Task: estimate the PET-OMAD-S (machine-learned potential) result for tetragonal potassium acid fluoride (KHF2) (remark: doubtful).
Answer: mean linear thermal expansion coefficient at 300 K 43.90 10⁻⁶/K, thermal expansion coefficient across the c axis at 300 K 43.68 10⁻⁶/K, thermal expansion coefficient along the c axis at 300 K 44.32 10⁻⁶/K, mean Grüneisen parameter at 300 K 1.665, heat capacity at constant pressure at 300 K 74.96 J/(mol K) and entropy at 298.15 K 105.32 J/(mol K)
Experimentally, it has a heat capacity of 76.82 J/(mol K) (tetragonal, 298 K) and a standard entropy of 104.3 J/(mol K) (298 K).

Task: estimate the PET-OMAD-S (machine-learned potential) result for BeAu (space group Pm-3m).
Answer: mean linear thermal expansion coefficient at 300 K 17.81 10⁻⁶/K, mean Grüneisen parameter at 300 K 2.746, heat capacity at constant pressure at 300 K 47.16 J/(mol K) and entropy at 298.15 K 70.44 J/(mol K)

Task: estimate the DFT-PBEsol result for MgAg (space group R-3m).
Answer: mean linear thermal expansion coefficient at 300 K 20.56 10⁻⁶/K, mean Grüneisen parameter at 300 K 2.024, heat capacity at constant pressure at 300 K 49.42 J/(mol K) and entropy at 298.15 K 75.86 J/(mol K)
Experiment gives MgAg (Pm-3m) a heat capacity of 50.2 J/(mol K) (298 K). Experiment gives MgAg (Pm-3m) a linear thermal expansion coefficient of 21 10⁻⁶/K (293 K).

Task: estimate the PET-OMAD-S (machine-learned potential) result for Ba2SeS (space group P4/mmm).
Answer: mean linear thermal expansion coefficient at 300 K 16.31 10⁻⁶/K, mean Grüneisen parameter at 300 K 1.664, heat capacity at constant pressure at 300 K 99.64 J/(mol K) and entropy at 298.15 K 174.44 J/(mol K)

Q: What does DFT-PBEsol give for dilithium oxide (Li2O) (space group Fm-3m)?
A: The mean linear thermal expansion coefficient at 300 K is 19.61 10⁻⁶/K, the mean Grüneisen parameter at 300 K is 1.357, the heat capacity at constant pressure at 300 K is 53.67 J/(mol K) and the entropy at 298.15 K is 36.42 J/(mol K).
Measurements on Li2O (Fm-3m) find a linear thermal expansion coefficient of 33.6 10⁻⁶/K (298 to 1273 K), a heat capacity of 54.1 J/(mol K) (298 K) and a standard entropy of 37.57 J/(mol K) (298 K).

Q: What does PET-OMAD-S (machine-learned potential) give for gold (Au) (space group Fm-3m) (external pressure of 6 GPa)?
A: The mean linear thermal expansion coefficient at 300 K is 13.25 10⁻⁶/K, the mean Grüneisen parameter at 300 K is 3.161, the heat capacity at constant pressure at 300 K is 25.35 J/(mol K) and the entropy at 298.15 K is 45.90 J/(mol K).
Experiment gives Au (Fm-3m) at ambient pressure a linear thermal expansion coefficient of 14.2 10⁻⁶/K (298 K, CRC Handbook value), a Grüneisen parameter of 3, a heat capacity of 6.15 cal/(mol K) (293 K, Cp) and a standard entropy of 11.32 cal/(mol K) (298.16 K, calorimetry).

Q: What does DFT-PBEsol give for BaAlGeH (space group P3m1)?
A: The mean linear thermal expansion coefficient at 300 K is 12.64 10⁻⁶/K, the mean Grüneisen parameter at 300 K is 1.191, the heat capacity at constant pressure at 300 K is 76.56 J/(mol K) and the entropy at 298.15 K is 108.52 J/(mol K).

Q: What does DFT-PBEsol give for rock-salt zirconium(III) nitride (ZrN)?
A: The mean linear thermal expansion coefficient at 300 K is 6.212 10⁻⁶/K, the mean Grüneisen parameter at 300 K is 1.802, the heat capacity at constant pressure at 300 K is 40.12 J/(mol K) and the entropy at 298.15 K is 37.94 J/(mol K).
When it is measured, the linear thermal expansion coefficient is 7.2 10⁻⁶/K (mean), the heat capacity is 42 J/(mol K) (cubic) and the standard entropy is 9.29 cal/(mol K) (S(298.15 K) - S(0 K)).

Task: estimate the DFT-PBEsol result for B2 IrAl (space group Pm-3m).
Answer: mean linear thermal expansion coefficient at 300 K 7.688 10⁻⁶/K, mean Grüneisen parameter at 300 K 2.070, heat capacity at constant pressure at 300 K 45.42 J/(mol K) and entropy at 298.15 K 54.46 J/(mol K)

Task: estimate the PET-OMAD-S (machine-learned potential) result for BaPbW2O8 (space group I-4).
Answer: mean linear thermal expansion coefficient at 300 K 15.49 10⁻⁶/K, mean Grüneisen parameter at 300 K 1.436, heat capacity at constant pressure at 300 K 240.5 J/(mol K) and entropy at 298.15 K 329.5 J/(mol K)

Q: What does DFT (LDA) give for rock-salt burnt lime (CaO) (space group Fm-3m) (external pressure of 4 GPa)?
A: The mean linear thermal expansion coefficient at 300 K is 8.935 10⁻⁶/K, the mean Grüneisen parameter at 300 K is 1.475, the heat capacity at constant pressure at 300 K is 41.42 J/(mol K) and the entropy at 298.15 K is 36.56 J/(mol K).
Experiment gives CaO (Fm-3m) at ambient pressure a linear thermal expansion coefficient of 13.8 10⁻⁶/K (273 to 1973 K), a Grüneisen parameter of 1.27 and a standard entropy of 9.5 cal/(mol K) (298 K, heat capacity measurements). Experiment gives CaO (lime, Fm-3m) at ambient pressure a heat capacity of 42.8 J/(mol K) (298 K).

Task: estimate the DFT (LDA) result for rock-salt zinc monoxide (ZnO) (space group Fm-3m) (external pressure of 12 GPa).
Answer: mean linear thermal expansion coefficient at 300 K 8.670 10⁻⁶/K, mean Grüneisen parameter at 300 K 1.779, heat capacity at constant pressure at 300 K 41.82 J/(mol K) and entropy at 298.15 K 42.32 J/(mol K)
In experiments on ZnO (Fm-3m), the linear thermal expansion coefficient is 15.9 10⁻⁶/K (nanostructure, 298 K, X-ray powder diffraction). In experiments on ZnO (P63mc) at ambient pressure, the Grüneisen parameter is 0.81. In experiments on ZnO (hexagonal, P63mc) at ambient pressure, the standard entropy is 44 J/(mol K). In experiments on ZnO (wurtzite, P63mc) at ambient pressure, the heat capacity is 40.2 J/(mol K) (298 K).